{"compound": "TiAg3", "space_group": "No. 194", "system": "-2% equibiaxial strain in (0001)", "method": "r2SCAN", "net magnetization [μB/atom]": 0.41}
{"compound": "Hf3FeIr2", "space_group": "P4/mmm", "system": "+2.4% biaxial strain in the (001) plane", "method": "r2SCAN", "remark": "doubtful", "net magnetization [μB/atom]": 0.16}
{"compound": "Pt3Hg2Bi2", "space_group": "No. 166", "method": "r2SCAN+rVV10", "net magnetization [μB/atom]": 0.00}
{"compound": "ZrAsS", "space_group": "No. 129", "method": "HSE06+D3", "net magnetization [μB/atom]": 0.00}
{"compound": "K3EuSi2O7", "space_group": "No. 194", "method": "r2SCAN", "net magnetization [μB/atom]": 0.46}
{"compound": "HfNi5", "space_group": "No. 65", "system": "cell parameters taken from HfPd5", "method": "PBEsol", "net magnetization [μB/atom]": 0.07}
{"compound": "V2TeSe6", "space_group": "No. 162", "method": "LAK", "net magnetization [μB/atom]": 0.25}
{"compound": "V2Ni9Ga", "space_group": "No. 123", "method": "r2SCAN", "net magnetization [μB/atom]": 0.07}
{"compound": "Ba2UNpS6", "space_group": "No. 14", "method": "r2SCAN+rVV10", "net magnetization [μB/atom]": 0.50}
{"compound": "infinite-layer LaNiO2", "system": "-1.6% equibiaxial strain in (001)", "method": "LDA+U", "remark": "doubtful", "net magnetization [μB/atom]": 0.22}
{"compound": "K3MnO3Se", "space_group": "No. 161", "method": "r2SCAN", "net magnetization [μB/atom]": 0.00}
{"compound": "CsHg8", "space_group": "No. 139", "method": "r2SCAN", "net magnetization [μB/atom]": 0.00}
{"compound": "Ni7Pt5", "space_group": "No. 12", "method": "r2SCAN", "net magnetization [μB/atom]": 0.62}
{"compound": "Cu2Ru3O8", "space_group": "C2/m", "method": "r2SCAN", "net magnetization [μB/atom]": 0.00}
{"compound": "Ti2CdC MAX phase", "method": "PBEsol", "net magnetization [μB/atom]": 0.00}
{"compound": "Fe17InO24", "space_group": "No. 44", "method": "r2SCAN+U", "net magnetization [μB/atom]": 0.69}
{"compound": "ScAg2Sn", "space_group": "No. 225", "method": "r2SCAN", "net magnetization [μB/atom]": 0.00}
{"compound": "Si", "space_group": "P2/m", "method": "r2SCAN", "net magnetization [μB/atom]": 0.00}
{"compound": "TiMn2Ga", "space_group": "Fm-3m", "system": "+2.4% biaxial strain in the (001) plane", "method": "r2SCAN+rVV10", "remark": "doubtful", "net magnetization [μB/atom]": 1.21}
{"compound": "L10-ordered PtFe", "system": "+0.8% equibiaxial strain in (001)", "lab value": "unstrained PtFe (P4/mmm): net moment = 1.7 μB/atom", "method": "optB88-vdW", "remark": "not the ground state", "net magnetization [μB/atom]": 0.00}
{"compound": "La2GaSi", "space_group": "No. 38", "method": "r2SCAN", "net magnetization [μB/atom]": 0.25}
{"compound": "CrCoGe", "space_group": "No. 62", "method": "r2SCAN", "net magnetization [μB/atom]": 0.00}
{"compound": "VSn3S7Te", "space_group": "No. 156", "method": "rev-vdW-DF2", "net magnetization [μB/atom]": 0.09}
{"compound": "AlB2-type CrB2", "method": "PBEsol", "net magnetization [μB/atom]": 0.16}
{"compound": "Ti6TaFe5", "space_group": "No. 71", "method": "r2SCAN", "net magnetization [μB/atom]": 0.33}
{"compound": "Hf8Cu5Pb2", "space_group": "No. 139", "method": "r2SCAN", "remark": "the magnetic order is undecided", "net magnetization [μB/atom]": 0.05}
{"compound": "Ra2Ge", "space_group": "No. 225", "method": "r2SCAN", "net magnetization [μB/atom]": 0.00}
{"compound": "Ni3Fe(11-20)", "space_group": "No. 166", "system": "3.7 Å slab", "method": "HSE12s", "remark": "doubtful: the run may have ended in a false, metastable or unconverged electronic or spin state", "net magnetization [μB/atom]": 1.53}
{"compound": "MnNi3Ga", "system": "(110) slab, approximately 8 Å thick, indexed in the unit cell of the ordered structure", "method": "HISS", "net magnetization [μB/atom]": 1.21}
{"compound": "Sc5Sn3As", "space_group": "P63/mcm", "method": "r2SCAN", "net magnetization [μB/atom]": 0.00}
{"compound": "CoCu7", "space_group": "P-6m2", "method": "PBEsol", "net magnetization [μB/atom]": 0.13}
{"compound": "Ti5B2Bi", "space_group": "No. 140", "method": "r2SCAN", "net magnetization [μB/atom]": 0.27}